Computed values

Formula	Symmetry	System	Theory	Remark	Result	experiment
CsRbSe3	Cmc2_1, no. 36	-	hybrid DFT (HSE06)	-	calculated bandgap 1.70 eV	-
CoGaPtZn	F-43m, no. 216	-	MACE-MPA-0 (machine-learned potential)	not the ground state	lowest optical phonon frequency at Γ (imaginary shown as negative) 145.0 cm-1	-
zinc-blende TeZn	F-43m, no. 216	zinc-vacancy-assisted migration of zinc-site tin, charge state 0	DFT (r2SCAN)	-	migration barrier in all three dimensions 1.42 eV; energy of the highest saddle point for an impurity jump 1.29 eV	-
Lu2Ni4P3Si	P4mm, no. 99	-	DFT (r2SCAN)	-	mass density 8.60 g/cm3; energy above the lowest-energy combination of other phases 30 meV per atom; E_coh per atom 5.21 eV/atom; total density of states (TDOS) at EF 0.34 per eV per atom	-
BaY2O4	Pnma	interstitial Ba	hybrid DFT (HSE06)	further charges may be stable	ε(2+/+) − Ev 4.45 eV; Ec − ε(2+/+) 0.40 eV	-
Bi2O2Se3Sr2	C2/m, no. 12	(20-1) surface, Se-terminated, with Bi beneath, from the bulk band edges	DFT (r2SCAN)	-	surface ionization potential (IP) 4.93 eV	-
CdCsNpSe3	Cmcm, no. 63	-	r2SCAN+rVV10 shifted to the HSE06 gap	-	calculated onset–gap separation (E_onset − E_gap) 0.16 eV; absorption threshold for vertical transitions at α = 10 μm⁻¹ 2.41 eV; direct absorption coefficient at 589 nm 0.29 per μm; ideal solar cell efficiency for a 0.5 μm thick absorber with direct absorption only 18.4 %	-
BN	P63/mmc	Zr migration by the interstitial mechanism, hexagonal, charge +2, unpaired electrons: 2	hybrid DFT (HSE06)	-	barrier to migration along the (0 0 1) plane 0.92 eV	-
(NH4)2SrFe(CN)6	P21/c	-	r2SCAN+rVV10	-	cell volume per atom 12.3 Å³ per atom	volume 12.61 Å³/atom (300 K, diffraction)
Ti2MnSb3	P63/mmc	(10-10) surface	DFT (r2SCAN)	-	surface energy σ 1.00 J m-2	-
non-crystalline Si₂₁Sb₁₃Te₆₆	-	-	r2SCAN+rVV10	a learned potential made the glass; this method failed its lab check; its conductivities tend to be low	kAF (T = 100 K) 0.112 W m-1 K-1; kAF (T = 150 K) 0.117 W m-1 K-1; kAF (T = 200 K) 0.119 W m-1 K-1; kAF (T = 250 K) 0.120 W m-1 K-1; kAF (T = 400 K) 0.121 W m-1 K-1; kAF (T = 500 K) 0.121 W m-1 K-1	-
glassy Si–Al–O–N (32 at.% Si, 2.4 at.% Al, 61.7 at.% O and 3.9 at.% N)	-	-	a learned potential	-	ρ 2.287 g/cm3; atomic number density ρ0 68.676 atoms/nm³; average coordination number of the cations 3.992	-
AsAuK2	Cmcm, no. 63	-	DFT-PBEsol	-	incompressibility 23 GPa	-
Al3GaInP5	R3m, no. 160	-	DFT (r2SCAN)	-	lattice constant a 3.927 Å; lattice parameter c 48.26 Å; mass density 3.249 g/cm3; average nearest-neighbour interatomic distance 2.381 Å	-
Ca2In8Al	P4/mmm	-	DFT (r2SCAN)	-	abs. cross section per particle volume (small sphere in water, 400–700 nm) 11 μm²/μm³; abs. cross section per particle volume (small sphere in water, 700–1350 nm) 2.1 μm²/μm³	-
Ag2Cs2PuTe4	C2/m, no. 12	-	r2SCAN+rVV10	-	distance to the convex hull 0.0 meV per atom; E_coh per atom 3.37 eV/atom; mass density 6.51 g/cm3; DFT+SOC formation energy -0.970 eV/atom	-
BaO3Ti	C2/c, no. 15	-	DFT (r2SCAN)	-	√⟨u_a²⟩ of O at 298 K 0.112 Å; b-axis RMS displacement of O at 298 K 0.119 Å; root-mean-square displacement of oxygen along the c axis at 298 K 0.092 Å	-
Ba3Hf2MoO9	C2/m	-	r2SCAN+U	-	hole effective mass along a direction 5° from [10−1] 1.9 m_e; effective mass of holes in the b direction 7.7 m_e; hole effective mass along a direction 15° from [101] 9.8 m_e	-
ZnHfO3	R-3c	-	PBE0	-	calculated minimum direct band gap 5.97 eV; calculated Eg (with SOC) 5.93 eV; mass density 8.18 g/cm3; energy above the lowest-energy combination of other phases 80 meV per atom	-
Fr2PdTe2	Immm, no. 71	-	r2SCAN+rVV10	-	electron m* (∥ a) 0.46 m_e; electron effective mass along b 0.63 m_e; electron mass parallel to the c-axis 2.0 m_e	-
Ta2C(10-10) [P-3m1] deposited on MgSiN2(100) [Pna2_1]	-	-	r2SCAN+rVV10	-	shortest film–substrate distance 1.95 Å; interfacial dipole 0.813 eV	-
Mo2O11P2	P2_1/m, no. 11	-	DFT (r2SCAN)	-	average electron effective mass 7.80 m_e	-
BaO4Pd3	Pm-3n, no. 223	-	DFT (r2SCAN)	-	shear modulus G 71.6 GPa; E-modulus 187 GPa; Poisson ratio 0.30; mass density 8.11 g/cm3; B 159 GPa; universal anisotropy factor AU 0.08	-
Cu4FeNi15	P4/mmm, no. 123	-	DFT (r2SCAN)	-	electric field gradient Vzz at Fe -0.51 ×10²¹ V/m²; electric field gradient asymmetry η at the iron nucleus 0.00	-